First-principles data

Crystal  Theory  E_form [eV/atom]  observed
pyrochlore Y2Ti2O7  r2SCAN+rVV10  -3.71  formation enthalpy -3870 kJ/mol (powder, 298.15 K, oxide melt solution calorimetry)